{"compound": "Fe2P-type Pd₂Si", "system": "biaxially strained by -3% in the (112̄0) plane, cell otherwise fixed", "method": "HSE06", "calculated bandgap [eV]": 0.00, "experimental value": "unstrained Pd2Si (P-62m): band gap 0 eV (a metal, no gap)"}
{"compound": "WO₃", "space_group": "#14", "method": "r2SCAN", "ΔHf [eV atom⁻¹]": -2.31, "experimental value": "WO3 (monoclinic, P21/c): formation enthalpy -842.7 kJ/mol (298 K)"}
{"compound": "Ru3As2P10", "space_group": "P1", "method": "SevenNet-l3i5 (machine-learned potential)", "speed of sound (shear waves, polycrystal) [km s⁻¹]": 2.994, "ΘD (elastic) [K]": 394.2}
{"compound": "CaIr2In5", "space_group": "Immm", "method": "r2SCAN", "EFG tensor eigenvalue Vzz for Ca [×10²¹ V/m²]": 3.13, "EFG asymmetry parameter η at the Ca site": 0.39, "absolute value of eQV_zz/h at the calcium nucleus [MHz]": 3.08, "frequency of the uppermost Ca NQR line [MHz]": 0.650}
{"compound": "BiBaBSe₄", "space_group": "#11", "method": "r2SCAN", "r2SCAN band gap before spin-orbit correction [eV]": 1.46}
{"compound": "LaAuAs", "space_group": "P3m1", "method": "r2SCAN", "absorption cross section per unit volume of a small sphere in water from 400 to 700 nm [μm²/μm³]": 13, "absorption cross section per unit volume of a small sphere in water from 700 to 1350 nm [μm²/μm³]": 4.9}
{"compound": "CsNp2F8", "space_group": "C2/m", "method": "r2SCAN", "ΔHf [eV atom⁻¹]": -3.94}
{"compound": "Ta₃S₂ (010) (Aem2)/SrTa₂O₆ (100) (Pnma) interface", "method": "r²SCAN+rVV10", "minimum distance across the interface d_min [Å]": 2.10, "interface dipole (ID) [eV]": 0.674}
{"compound": "Tm₂NCl₃", "space_group": "#12", "method": "r²SCAN+rVV10", "ΔHf [eV atom⁻¹]": -2.55}
{"compound": "Ba2CuAu6In", "space_group": "C2/m", "method": "r2SCAN", "reflectivity at 450 nm [%]": 49, "reflectivity at 550 nm [%]": 59, "reflectivity at 633 nm [%]": 61, "reflectivity at 650 nm [%]": 61}
{"compound": "AlGa₆Zn₂", "space_group": "#146", "method": "r2SCAN", "Zn 3d projected DOS at the Fermi level (states/eV per Zn atom)": 0.014, "Ga 4s projected DOS at the Fermi level (states/eV per Ga atom)": 0.079, "Ga 4p projected DOS at the Fermi level (states/eV per Ga atom)": 0.33, "Al 3p projected DOS at the Fermi level (states/eV per Al atom)": 0.26}
{"compound": "CdP2", "space_group": "Pna21", "system": "Ni substituting for P (site 2 of 2), 1 in 16", "method": "LDA", "remark": "doubtful: it includes the strain energy of another functional's geometry", "substitution energy [eV]": 1.97}
{"compound": "AuAg₂MgBa", "space_group": "#44", "method": "r2SCAN", "Ag–Ag nearest-neighbor distance [Å]": 2.79, "Mg–Au nearest-neighbor distance [Å]": 2.79, "Ba–Au nearest-neighbor distance [Å]": 3.41}
{"compound": "RhSc₂Si₃", "space_group": "#8", "method": "r2SCAN", "EFG tensor eigenvalue Vzz for Rh [×10²¹ V/m²]": 3.66, "EFG asymmetry parameter η at the Rh site": 0.96}
{"compound": "amorphous BCN:H (22 at.% B, 21 at.% C, 22 at.% N and 35 at.% H, mass density 2.696 g cm⁻³)", "method": "r²SCAN+rVV10", "remark": "a learned potential made the glass", "Young's modulus (Y) [GPa]": 389, "average coordination number": 3.77, "average nearest-neighbor bond length [Å]": 1.521, "energy of formation ΔEf [eV atom⁻¹]": -0.133, "hydrostatic pressure [GPa]": 34}
{"compound": "Ca3PtIn5", "space_group": "P-62m", "method": "r2SCAN", "elastic constant C11 [GPa]": 90.5, "elastic constant C12 [GPa]": 28.2, "elastic constant C13 [GPa]": 43.3, "elastic constant C33 [GPa]": 59.7, "elastic constant C44 [GPa]": 49.7}
{"compound": "Ag₂MgTeSe₄", "space_group": "#74", "system": "Imma-type order, 46% pairs of dissimilar atoms", "method": "r2SCAN", "lattice parameter along the a axis [Å]": 7.919, "lattice parameter b [Å]": 8.024, "cell length c [Å]": 11.27, "crystal density [g cm⁻³]": 6.339, "average nearest-neighbor distance [Å]": 2.783}
{"compound": "GaAlCu₃NiHf₂", "space_group": "#156", "system": "under an applied pressure of 2.5 GPa", "method": "vdW-DF3-opt2", "volume [A^3/atom]": 14.4}
{"compound": "colusite Cu₁₃Ge₃WS₁₆", "system": "temperature: 300 K", "method": "r2SCAN", "third-order anharmonic force in classically sampled thermal configurations as a percent of the harmonic force": 21, "percent of heat-carrying phonon scattering due to four-phonon processes": 15, "percentage contribution of tunneling to thermal conductivity": 9}
{"compound": "In₃Pd₂Sc₃", "space_group": "#189", "system": "neutral V(Pd), vs. pure elements, 24 atoms/cell", "method": "HSE06", "remark": "doubtful: it includes the strain energy of another functional's geometry", "formation enthalpy [eV]": 2.40}
{"compound": "ScY₅Se₆", "space_group": "#12", "method": "r2SCAN", "elastic constant C44 [GPa]": 67.0, "elastic constant C55 [GPa]": 65.7, "elastic constant C66 [GPa]": 42.0, "elastic constant C15 [GPa]": -33.8, "elastic constant C25 [GPa]": 34.0, "elastic constant C35 [GPa]": 0.3}
{"compound": "Cu2ZnGeTe4", "space_group": "Pc", "method": "r²SCAN+rVV10", "bulk modulus [GPa]": 57}
{"compound": "HfCuN₂", "space_group": "#156", "method": "r²SCAN+rVV10", "volume [A^3/atom]": 11.6}
{"compound": "FeIn2S4", "space_group": "I-42m", "system": "at 300 K", "method": "r²SCAN+rVV10", "κL,a [W m-1 K-1]": 8.1, "b-direction phonon thermal conductivity kph [W m-1 K-1]": 8.1, "κ_lat (c axis) [W m-1 K-1]": 7.5, "experimental value": "FeIn2S4 (Fd-3m): thermal conductivity 3.6 W/(m K) (polycrystal, 98% dense, 300 K, PPMS thermal transport option and laser flash)"}